Computed values

## CaCrCoC2 (I-4m2), 120-degree spiral spin configuration
PBEsol results
length of lattice vector a: 3.486 Å
c: 9.834 Å
theoretical density: 4.864 g cm⁻³
average nearest-neighbor distance ⟨d$_{NN}$⟩: 2.130 Å

## TaRuFeAl (F-43m)
PET-OMat-S+D3(BJ) (machine-learned potential) results
remark: without LO-TO splitting
highest Γ-point phonon frequency: 328 1/cm

## Ba$_{2}$CaBi$_{2}$ (Cmc2$_{1}$)
r2SCAN+rVV10 and r2SCAN results
frequency of the strongest Raman-active phonon: 78 1/cm
percent area of the most intense Raman band: 16
scattering efficiency of the most intense Raman band: 890 ×10⁻⁹ per cm per sr
Raman efficiency summed over all modes: 5700 ×10⁻⁹ per cm per sr
average electronic permittivity ε$_{el}$: 8.47

## W$_{3}$Se$_{2}$S$_{4}$ (P-6m2)
r2SCAN+rVV10 results
average QTAIM atomic volume of W: 13.2 Å^3
average QTAIM atomic volume of Se: 22.9 Å^3
average QTAIM atomic volume of S: 22.6 Å^3

## Cs$_{2}$ZrSe$_{3}$ (Cmcm)
r2SCAN and r2SCAN+rVV10 results
frequency of the highest polar LO mode: 308 1/cm

## CoPd3 (I4/mmm)
r²SCAN results
average QTAIM atomic volume of Co: 11.0 Å^3
average QTAIM atomic volume of Pd: 15.3 Å^3

## Cs2Te2 (Pbam)
r²SCAN results
average volume per atom: 45.9 Å³/atom

## NbNiSi (P6$_{3}$mc)
PET-OMat-S (machine-learned potential) results
c$_{44}$: 107.1 GPa
polycrystalline Poisson's ratio ν (Hill average): 0.301
isotropic aggregate V$_{P}$: 6.560 km/s
transverse acoustic velocity v$_{T}$ in polycrystalline form: 3.497 km/s
Debye temperature from elastic constants: 482.7 K

## Cu9V4O18Cl2 (P-1)
r²SCAN results
Pugh ratio (K/G): 1.99
longitudinal wave velocity: 4.86 km/s
transverse wave speed c$_{T}$: 2.67 km/s
average sound velocity: 2.97 km/s
θ$_{Debye}$: 373 K
κ$_{L}$,min: 1.0 W/m·K

## Cu$_{2}$SiSeS$_{2}$ (Imm2), p-type carriers
r2SCAN with spin–orbit coupling results
remark: The undoped crystal's own electrons and holes change the coefficient by 10 μV/K or more up to 10¹⁹ per cm³ at 600 K and up to 10²⁰ at 900 K, and the second set's often at heavier doping and lower temperature too. Those values, of which some even have their sign reversed, hang on the gap, and on giving electrons and holes the same relaxation time. r2SCAN usually makes a gap too narrow. HSE06 gives these bands a gap of 1.26 eV
300 K Seebeck coefficient when doped to 1e+18 carriers per cubic centimeter: 578 uV/K
300 K Seebeck coefficient when doped to 1e+19 carriers per cubic centimeter: 380 uV/K
300 K Seebeck coefficient when doped to 1e+20 carriers per cubic centimeter: 183 uV/K
300 K Seebeck coefficient when doped to 1e+21 carriers per cubic centimeter: 33 uV/K

## Co5Ga6 (Immm), (100) surface, no spin
PBEsol results
surface energy σ: 1.70 J m-2

## RbNaTcO$_{4}$ (I-4)
HSE06 results
theoretical E$_{g}$^dir: 1.83 eV

## TbMn$_{4}$Al$_{8}$ (I4/mmm)
r²SCAN results
DOS(E$_{F}$): 0.30 per eV per atom

## Rb$_{4}$NiO$_{4}$ (C2/m), (010) slab, 12.7 Å slab
r2SCAN+rVV10 results
total magnetic moment per atom: 0.22 μ_B/atom

## MgLa$_{2}$Co$_{2}$ (Cmmm)
SevenNet-l3i5 (machine-learned potential) results
bulk modulus K: 44 GPa

## TaCoGa$_{2}$ (P4/mmm)
r²SCAN results
hyperbolic spectral bandwidth Δ(ħω): 0.00 eV
mean imaginary dielectric constant ε₂ due to interband transitions at wavelengths of 800 to 2500 nm: 39

## L21 Co$_{2}$FeAl
PBEsol results
E$_{f}$: -0.34 eV/atom
measured: Co2FeAl (alloy, Pm-3m): formation enthalpy -90 kJ/mol (298 K, high-temperature direct synthesis calorimetry)

## ordered Cs$_{0.75}$Na$_{0.25}$Pb (P2$_{1}$/m), Sb$_\text{Pb}$ (5-fold site), substitution level 1/16
HSE06 results
theoretical largest energy gap near the Fermi level: 0.224 eV
theoretical energy of the lowest unoccupied state relative to the highest occupied state: 0.000 eV

## NbCoRhZn (F-43m)
r²SCAN results
PDOS(E$_{F}$) of niobium 4d orbitals per eV per atom of Nb: 0.60
PDOS(E$_{F}$) of cobalt 3d orbitals per eV per atom of Co: 0.29
PDOS(E$_{F}$) of rhodium 4d orbitals per eV per atom of Rh: 0.36
PDOS(E$_{F}$) of zinc 3d orbitals per eV per atom of Zn: 0.008

## TaCu$_{5}$ (P4/mmm), (101) slab, 5.2 Å slab
PBEsol results
theoretical energy gap: 0.00 eV

## ZrTaHf6 (Amm2)
r2SCAN+SOC results
average volume per atom: 21.8 Å³/atom

## BaIn(BF4)F2 (P1)
r²SCAN results
remark: signs depend on the cell's orientation
e21 coefficient: 0.14 C/m2
e22 coefficient: 0.49 C/m2
e23 coefficient: 0.01 C/m2
e24 coefficient: 0.05 C/m2
e25 coefficient: -0.04 C/m2
e26 coefficient: 0.03 C/m2

## K$_{3}$Na$_{2}$Hf$_{3}$Ti$_{4}$Te$_{14}$ (P-3m1), double counting: fixed, bands: r2scan, kelvin: 600
r2SCAN+DMFT at 600 K with a fixed double counting results
magnetic-ion share of the DMFT DOS at the gap edge where that share is smaller (0 if gapless or if a wide band sets the gap): 0.00 %

## In2Se2S (C2/m), S on In's site, site 4i at 0.12 0 0.44
r2SCAN+rVV10 with HSE06 band edges results
remark: The perfect crystal gains by a distortion that a defect or a carrier set off in another calculation, so it is probably unstable at 0 K, and these numbers are for the undistorted form
free-to-bound emission linewidth at room temperature (hole capture in charge state -1): 0.38 eV